Crystal, Space group, System, Theory, Volume per atom [Å^3/atom], experiment
orthorhombic CeMgRu2B8, Amm2, -, DFT (r2SCAN), 10.0, -
orthorhombic Ra2Pd2Hg, Immm, -, DFT (r2SCAN), 29.6, -
trigonal Sr6HgRe12O48, P-3, -, DFT (r2SCAN), 19.0, -
L12 ScPd3, -, -, MACE-MPA-0 (machine-learned potential), 16.4, volume 15.63 Å³/atom (diffraction)
hexagonal KHgBi, P6_3/mmc, -, r2SCAN+rVV10, 35.6, -
hexagonal ScNbB4, P6/mmm, -, DFT (r2SCAN), 9.5, -
La2CoO4, Ibam, -, r2SCAN+U, 19.4, La2CoO4 (Cmce): volume 13.50 Å³/atom (diffraction)
triclinic PaCCl3, P-1, -, r2SCAN+rVV10, 25.7, -
orthorhombic Tb2Pd2In, Immm, -, DFT (r2SCAN), 22.1, -
KNaBr2, P4/mmm, -, PET-OMAD-S (machine-learned potential), 31.1, -
AgAl, P-3m1, -, DFT (PBEsol), 16.3, AgAl (R-3m): volume 17.18 Å³/atom (diffraction)
cubic TiPdGe, F-43m, -, optB88-vdW, 17.8, "TiPdGe (P-62m): volume 15.52 Å³/atom (293 K, diffraction)"
monoclinic Sm2CoCrO6, P2_1/c, -, DFT (r2SCAN), 11.0, -
LiTlHgSe2, I-4m2, -, DFT (r2SCAN), 25.6, -
orthorhombic Ba3HfTi2O9, Amm2, +2.4% uniaxial strain parallel to [001], DFT (PBEsol), 13.5, -
CaCu5-type LaNi5, P6/mmm, -, DFT (PBE), 14.6, volume 14.46 Å³/atom (diffraction)
Zr2ZnGa7, Imm2, no spin, DFT (PBE), 18.0, -
hexagonal Zr2RuC, P6_3/mmc, -, DFT (r2SCAN), 15.6, -
CuAu-ordered GaAlN2, -, +0.8% (001) biaxial strain, LAK, 11.2, -
rhombohedral LiNbWO6, R3, -, hybrid DFT (HSE06), 11.8, LiNbWO6 (P-421m): volume 11.29 Å³/atom (diffraction)
cubic KMgH3, Pm-3m, -, PBE+D3(BJ), 12.4, volume 13.04 Å³/atom (diffraction)
tetragonal Mg2Hg2Zn, P4/m, -, DFT (r2SCAN), 19.6, -
rhombohedral NbV2B6, R-3m, -, DFT (PBE), 8.4, -
tetragonal Pb3SnTe4, P4/mmm, -, DFT (r2SCAN), 34.3, -
Cs2Cu3SnF12, R-3m, -, DFT (r2SCAN), 16.5, -
tetragonal CeRu2B2, I4/mmm, -, DFT (r2SCAN), 15.4, CeRu2B2 (F222): volume 14.73 Å³/atom (diffraction)
orthorhombic PtCd3Zn, Cmme, -, DFT (r2SCAN), 22.7, -
orthorhombic MnI2, Pnnm, -, r2SCAN+U+rVV10, 33.5, -
orthorhombic SrTaNb2O6, Amm2, -1% (100) biaxial strain, PET-MAD-S 1.6 (machine-learned potential), 12.5, -
hexagonal YSi2, P6/mmm, -, DFT (PBEsol), 18.6, volume 17.71 Å³/atom (diffraction)
tetragonal Cu4FeS5, I-4, -, DFT (PBE), 17.7, -
cubic Ti3InN4, Pm-3m, -, DFT (LDA), 9.9, -